DFT results

rhombohedral LaScO3 (lanthanum scandate) in R3c, rhombohedral by r2SCAN meta-GGA => formation energy -3.81 eV/atom
hexagonal BN (boron nitride) in P-6m2, hexagonal, freestanding sheet, thickness of 4 layers by DFT-LDA => cleavage energy 0.16 J/m2
orthorhombic lithium iron sulfide LiFeS2 in Pna21, orthorhombic by r2SCAN meta-GGA => density 2.65 g/cm³, cohesive energy 3.99 eV/atom
KCa(CO3)F in P-6m2 by HSE06 hybrid DFT => volume 14.5 Å³/atom; vs experiment: volume = 14.32 Å³/atom (293 K, diffraction)
orthorhombic intermetallic Ba2Pd2Pb in Immm, orthorhombic by r2SCAN meta-GGA => net magnetic moment 0.00 μB/atom
orthorhombic strontium zirconium oxide Sr2ZrO4 in Cmce, orthorhombic by the RPA on formation and cohesion (on PBEsol's orbitals) => cohesive energy by the RPA 6.01 eV per atom
tetragonal La2Ge2Br in I41/amd, tetragonal by r2SCAN+rVV10 => volume 28.7 Å³/atom
tetragonal rubidium platinum germanide RbPt2Ge2 in I4/mmm, tetragonal by DFT (PBE) => density 8.27 g/cm³, energy above competing phases -11 meV/atom, cohesive energy 4.29 eV/atom, states at Fermi level 0.56 per eV per atom
tetragonal Cu2Ge5Se12 in I-4, tetragonal by r2SCAN meta-GGA => volume 26.0 Å³/atom
CaCSe3 in R-3c by DFT (PBEsol) (remark: doubtful) => mean electronic relative permittivity 6.183, long-wavelength refractive index (mean over directions) 2.487
hexagonal GaSrSiH in P63mc, hexagonal by r2SCAN meta-GGA => volume 19.0 Å³/atom; vs experiment: GaSrSiH (P3m1): volume = 19.00 Å³/atom (diffraction)
tetragonal calcium cobalt boride CaCo2B2 in I4/mmm, tetragonal by a learned potential, Reuss's bound at 300 K, on a structure that the potential relaxed and DFT didn't => Reuss bulk modulus at 300 K by a learned potential 97 GPa
hexagonal intermetallic Sm5CuBi3 in P-62m, hexagonal by r2SCAN meta-GGA => density 9.44 g/cm³, energy above competing phases 29 meV/atom, states at Fermi level 0.89 per eV per atom
δ′-NbN in P63/mmc, +1% biaxial strain in the (0001) plane by DFT (PBEsol) => lowest optical phonon at the zone centre (negative if imaginary) 168.9 cm⁻¹, resistivity from phonons at 300 K (in the basal plane) 16.23 μΩ cm, resistivity from phonons at 300 K (along c) 13.06 μΩ cm, electron-phonon coupling constant λ 0.200, electrons' mean free path at 300 K 14.50 nm; vs experiment: unstrained NbN (Fm-3m): electron–phonon coupling constant = 0.906 (by McMillan's formula); unstrained NbN (fcc, Fm-3m): resistivity = 78 μΩ cm; unstrained NbN (phase not stated): resistivity = 78 μΩ cm
2H-molybdenum ditelluride in P63/mmc, hexagonal by r2SCAN meta-GGA => electronic permittivity by r2SCAN 15.30; vs experiment: electronic permittivity = 8.4 (2H, along c, 77 K, derived from reflectance at 1.6 um, liquid-nitrogen temperature)
monoclinic CuI (copper(I) iodide) in Cm, monoclinic by vdW-DF-cx => density 6.01 g/cm³; vs experiment: CuI (F-43m): density = 5.65 g/cm³ (298 K)